First-principles data

antifluorite Rb2S (Fm-3m) by r²SCAN => energy of formation -1.21 eV/atom; vs experimental value: formation enthalpy -362 kJ/mol (298 K, thermochemical tables)
MgRuIn (No. 47) by r²SCAN => density of states within about 0.2 eV of the Fermi level 0.662 states/eV per atom, mean Fermi velocity 4.381 10⁵ m/s
CsBa₂Ir₂Si₇ (No. 63) by GGA-PBEsol => energy of formation -0.47 eV/atom
HfVPd6 (P63/mmc) by r²SCAN => net moment 0.00 μB/atom
Sc₈CuAg₂ (No. 12) by r²SCAN => shear modulus 35.8 GPa, Young's modulus 92.1 GPa, Poisson ratio 0.28, density 4.45 g/cm³, hydrostatic bulk modulus 71.1 GPa, universal anisotropy index 0.29
shandite-type Pd₃Pb₂Se₂ by r²SCAN => bulk modulus 64 GPa
(100)-oriented K₂Sr₁₄Ge₃Te₉ surface (No. 1) by r2SCAN+rVV10 (remark: may be polar) => surface energy 0.60 J/m2
Cu2CdGeTeS3 (Cm) by r²SCAN => energy above hull 41 meV/atom, cohesive energy 3.40 eV/atom, density 5.11 g/cm³, formation energy with spin-orbit coupling -0.414 eV/atom
RbNaS (P4/nmm), S vacancy by r2SCAN+rVV10 with HSE06 band edges (remark: further charges may be stable) => unpaired electrons (charge +2) 0.00, unpaired electrons (charge +1) 1, unpaired electrons (charge 0) 0.00
SrMg₆Sn₆ (No. 71) by r²SCAN => field gradient Vzz (Sr) -1.94 ×10²¹ V/m², field gradient's asymmetry (Sr) 0.03, quadrupole coupling size (Sr) 14.3 MHz, highest NQR line (Sr) 2.39 MHz
ordered Mg₀.₅Zn₀.₅O (No. 156), silver at the magnesium position (Ag(Mg)) (site 2 of 3), 1 out of 9 by GGA-PBEsol => net spin moment of the cell 1 μB, largest spin moment on one atom 0.317 μB
V₅NiRu₆ (No. 71) by r²SCAN => states at the Fermi level per eV per atom of its element (V 3d) 1.03, states at the Fermi level per eV per atom of its element (Ni 3d) 1.14, states at the Fermi level per eV per atom of its element (Ru 4d) 0.46
K₂SmP₂S₇ (No. 5) by r2SCAN+rVV10 (remark: 4f levels left out) => energy above hull 0.0 meV/atom, density 2.73 g/cm³
Zn7Ga3 (P-1) by r²SCAN => absorption of a small sphere in water (400 to 700 nm) 6.0 μm²/μm³, absorption of a small sphere in water (700 to 1350 nm) 2.0 μm²/μm³
Mg₃In₅ (No. 139) by r²SCAN => colour CIELAB (L*) 95, colour CIELAB (a*) 0.00, colour CIELAB (b*) 0.00, colour CIELAB (C*) 0.00
MnS (No. 136), external pressure of 10 GPa by MACE-MPA-0 (machine-learned potential) (remark: doubtful: it relaxed to a cell whose proportions differ from the given one's by over 8%) => volume 15.6 Å³/atom; vs experimental value: MnS (F-43m) at ambient pressure: volume 21.95 Å³/atom (diffraction)
Te₂O₃F₂ (No. 2), [100] axis strained by +3.6%, remaining dimensions unchanged by HSE06+D3(BJ) => theoretical band gap 4.70 eV
(100)-oriented Sr₃Ti₂O₅F₄ surface (No. 139), top layer Sr₃Ti₂O₅F₄, then Sr₃Ti₂O₅F₄ by r²SCAN => theoretical gap at face 1.83 eV
Zr₆RhSb₂ (No. 189) by r²SCAN => states at Fermi level with spin-orbit coupling 0.63 per eV per atom
SrMg2Au2In (P-3m1) by r²SCAN => width of hyperbolic range 0.00 eV, mean interband ε2 from 800 to 2500 nm 36
schafarzikite-type MgSb₂O₄, hydrogen interstitial (Hᵢ) by HSE => transition level above valence band (+1/-1) 2.83 eV, transition level below conduction band (+1/-1) 0.59 eV
Hf3Zn (Pm-3m) by r²SCAN => colour CIELAB (L*) 83, colour CIELAB (a*) -1, colour CIELAB (b*) 7, colour CIELAB (C*) 7
SrCa₅O₆ (No. 12) by r²SCAN => rms displacement at 298 K (Sr, a) 0.069 Å, rms displacement at 298 K (Sr, b) 0.069 Å, rms displacement at 298 K (Sr, c) 0.069 Å, rms displacement at 298 K (Ca, a) 0.073 Å, rms displacement at 298 K (Ca, b) 0.073 Å, rms displacement at 298 K (Ca, c) 0.072 Å
(210)-oriented MnNiAs surface (No. 62) by r²SCAN (remark: on (210), next to Mn and Ni) => energy of H2O's fragments side by side in r2SCAN -0.28 eV
(10-2)-oriented DyP₅ surface (No. 11), top layer a half layer of P, then DyP₂, from the bulk band edges by r²SCAN (remark: 4f levels left out) => surface electron affinity 5.40 eV
SrYFe₂O₅ (No. 123) by HSE => volume 12.4 Å³/atom
La₂Pd₁₂As₇ (No. 147) by r²SCAN => volume 17.4 Å³/atom
C4H8Cl3NO (Cc) by r2SCAN+rVV10 => mean Bader charge (C) 0.63 e, mean Bader charge (H) 0.08 e, mean Bader charge (O) -1.25 e, mean Bader charge (N) -1.31 e, mean Bader charge (Cl) -0.19 e
wurtzite BeO (P63mc) by DFT-LDA => energy of formation -3.09 eV/atom; vs experimental value: formation enthalpy -609.6 kJ/mol (wurtzite, 298 K)
Fe₈Co₃Ni (No. 12) by SevenNet-l3i5 (machine-learned potential) => elastic Debye temperature 470.8 K
Ni₃Pt₅ (No. 123) by HSE => theoretical band gap 0.00 eV
LaOS (No. 64), hole carriers by HSE06 with spin–orbit coupling => Seebeck coefficient at 600 K (doping 1e+18 per cm³) 614 μV/K, Seebeck coefficient at 600 K (doping 1e+19 per cm³) 415 μV/K, Seebeck coefficient at 600 K (doping 1e+20 per cm³) 218 μV/K, Seebeck coefficient at 600 K (doping 1e+21 per cm³) 48 μV/K